DFT results

Calculations on double perovskite Ba<sub>2</sub>NiWO<sub>6</sub> with DFT (r2SCAN) yield a volume of 13 Å³/atom. Experimentally, it has a volume of 13.11 Å³/atom (diffraction).
Calculations on Au2 Ga1 Pt1 Sc4 [R-3m] with DFT (r2SCAN) yield a volume of 19 Å³/atom.
With DFT (r2SCAN), we obtain for Ir2 Ta1 Zr5 [P-4m2] a volume of 19 Å³/atom.
With r2SCAN+rVV10, we obtain for Cs2 Sc1 Te4 Y1 [P2/m] a volume of 37 Å³/atom.
Calculations on La6 Mn1 Te2 [P-62m] with r2SCAN+rVV10 yield a volume of 32 Å³/atom.
With DFT (LDA), we obtain for wurtzite CdSe [P63mc] a volume of 27 Å³/atom. In the lab, it shows a volume of 28.05 Å³/atom (diffraction).
With rigid-ion Morse (force field), we obtain for Mg2SiO4 [P-3m1] a volume of 11 Å³/atom. In experiments on Mg2SiO4 (Pnma), the volume is 10.34 Å³/atom (diffraction).
Calculations on Bi3 Ca1 Rh1 [Amm2] with r2SCAN+rVV10 yield a volume of 27 Å³/atom.